## rhombohedral ScAlN2 (space group R-3m), sheared by +3.38% between the [0001] and [11-20] axes
LDA results
computed minimum direct band gap: 2.354 eV

## EuSnBr4 (space group R-3m)
r2SCAN+rVV10 results
volumetric mass density: 4.73 g/cm³
energy above the convex hull of competing phases: 60 meV/atom
atomization energy per atom: 3.49 eV/atom
density of states at the Fermi energy: 0.17 per eV per atom

## orthorhombic LiSn (space group Imma)
r2SCAN results
formation energy: -0.31 eV/atom
lab value: LiSn (ζ): formation enthalpy = -70.2 kJ/mol

## As2Se3 (space group C2/m), sheet, 1 layer
PBE+D3(BJ) results
cleaving energy: 0.50 J/m2

## monoclinic RbTaO3 (space group C2/m)
PBE results
average volume per atom: 17.2 Å³ per atom
lab value: volume = 16.53 Å³/atom (diffraction)

## orthorhombic KCu3Se3 (space group Fmmm)
r2SCAN+rVV10 results
average volume per atom: 22.2 Å³ per atom

## SrNiSi2O6 (space group I4/m)
r2SCAN+U results
volumetric mass density: 3.81 g/cm³
energy above the convex hull of competing phases: 108 meV/atom

## Sc3AlN (space group Pm-3m)
r2SCAN results
formation energy: -1.22 eV/atom

## orthorhombic K2TeSe2 (space group Pmmn)
r2SCAN results
net magnetic moment μ: 0.00 μB per atom

## hexagonal Li3As (space group P63/mmc)
GW (G0W0@PBE) results
computed electronic band gap: 1.33 eV

## monoclinic C5H7S2Cl (space group P21/m)
r2SCAN+D4 results
net magnetic moment μ: 0.00 μB per atom

## tetragonal Lu2Ti2O5Se2 (space group I4/mmm), (001) face, against: water
DD-RSH-CAM, with the vacuum from r2SCAN results
E_vac − E_VBM (DD-RSH-CAM): 6.76 eV
surface EA (DD-RSH-CAM): 4.91 eV

## tetragonal Cs2SeI4 (space group I4/mmm)
r2SCAN+rVV10 results
volumetric mass density: 4.40 g/cm³
energy above the convex hull of competing phases: 103 meV/atom
atomization energy per atom: 2.40 eV/atom
density of states at the Fermi energy: 0.18 per eV per atom

## K2BrF (space group P4/mmm)
r2SCAN+D3(BJ) results
remark: doubtful: it includes the strain energy of another functional's geometry
energy relative to the composition-weighted average of KF and KBr in their Fm-3m forms: 190.7 meV/atom

## wurtzite ZnS (space group P63mc), (11-20) surface, 3.8 Å film
PBE results
average nearest-neighbour interatomic distance: 2.268 Å
slab thickness between the outermost nuclei: 2.168 Å
shortest interatomic distance: 2.268 Å

## trigonal Al4TeSe2S (space group P3m1)
PET-OMat-S+D3(BJ) (machine-learned potential) results
bulk modulus K: 29 GPa

## triclinic Li3Co3Te2O12 (space group P-1)
r2SCAN+rVV10 results
remark: the magnetic order is undecided
net magnetic moment μ: 0.20 μB per atom

## tetragonal MgCdSi2As4 (space group I-4)
r2SCAN results
ε(0): 12.2

## WMoS4, 2D sheet, biaxially strained in plane by +1%
Stillinger-Weber (force field) results
strain-induced change in total energy: 2.523 meV/atom
avg. in-plane σ2D (tension > 0): 1.389 N/m

## Al2PSb (space group P-4m2), -2% uniaxial strain along [100]
r2SCAN results
computed minimum direct band gap: 0.824 eV

## Mg3Pd (space group Cmcm)
PBE results
average volume per atom: 20.2 Å³ per atom
lab value: Mg3Pd (P63cm): volume = 19.39 Å³/atom (293 K, diffraction)

## rhombohedral CoNbI6 (space group R3), double counting: following, kelvin: 600
PBEsol+DMFT at 600 K, paramagnetic results
DMFT band gap in the paramagnetic phase: 0.8 eV
largest screened local moment along one axis from paramagnetic DMFT: 1.8 μ_B
maximum instantaneous local moment along a single axis (DMFT): 1.89 μ_B

## cubic HfTiSi (space group F-43m)
PBEsol results
wavenumber of the lowest-lying optical phonon at the Brillouin zone centre (negative if imaginary): 141.9 cm-1

## zincblende AlP (space group F-43m), at a pressure of 4.5 GPa
GW (G0W0@PBEsol) results
computed electronic band gap: 2.19 eV
lab value: AlP (F-43m) at ambient pressure: band gap = 2.45 eV (300 K)